DFT results

ordered CuAlSe₀.₅S₁.₅ in Pm by HSE06+D3 -> theoretical band gap 2.51 eV
chalcopyrite CuSe₂Tl by r2SCAN -> length of lattice vector a 5.892 Å, lattice constant c 11.85 Å, density 6.878 g/cm³, average nearest-neighbor distance ⟨dNN⟩ 2.488 Å [measured: a = 5.83, c = 11.6 Å (chalcopyrite, 298 K), density 7.11 g/cm³ (chalcopyrite, low-temperature form)]
InI in Cmcm, at 2 GPa by PBEsol -> length of lattice vector a 4.640 Å, b 12.15 Å, lattice constant c 4.555 Å, density 6.251 g/cm³, average nearest-neighbor distance ⟨dNN⟩ 3.158 Å, smallest first-neighbour distance of iodine 3.158 Å [measured: InI (Cmcm): a = 4.75, b = 12.76, c = 4.91 Å (diffraction, on the paper's own axes); InI (orthorhombic, Cmcm) at ambient pressure: density 5.32 g/cm³ (298 K)]
ordered In₀.₅Ga₀.₅Se₀.₅Te₀.₅ in P3m1, isolated sheet, 1-layer by LDA -> energy of cleavage 0.05 J/m^2